Computed values

Crystal; Space group; measured; Method; Remark; Bulk modulus [GPa]
ikunolite (Bi4S3); -; -; r²SCAN+rVV10; -; 37
In3P; R-3m, No. 166; -; r²SCAN+rVV10; -; 52
AlBiSeCl4; I-4, No. 82; -; r²SCAN+rVV10; -; 18
Te2O2SeS; Pm, No. 6; -; rev-vdW-DF2; doubtful: it relaxed to a cell whose proportions differ from the given one's by over 8%; 32
Ga4MnZnS8; P-4, No. 81; -; r²SCAN; -; 48
Ca2NI; P6_3/mmc, No. 194; -; r²SCAN+rVV10; -; 58
InBiTl2Br6; R3, No. 146; -; r²SCAN+rVV10; -; 11
Os2SrO6; P6_3/mcm, No. 193; -; r²SCAN; -; 104
GaRhFeTa; F-43m, No. 216; -; r²SCAN; -; 210
CaGe2O5; Pbca; -; r²SCAN; -; 111
LaY2Mg6; P6/mmm; -; r²SCAN; -; 38
LiGe2Te3; C2/m, No. 12; -; r²SCAN+rVV10; -; 25
Cu2SrBaP2; P-3m1, No. 164; -; r²SCAN; -; 68
Ti10Ga6C; P-31m; -; r²SCAN; -; 131
strontianite (SrCO3); Pnma; bulk modulus = 64 GPa (Brillouin scattering); r²SCAN+D4, Reuss's bound, as under hydrostatic pressure; -; 64
W2VYO8; P2/c, No. 13; -; r²SCAN+U; -; 177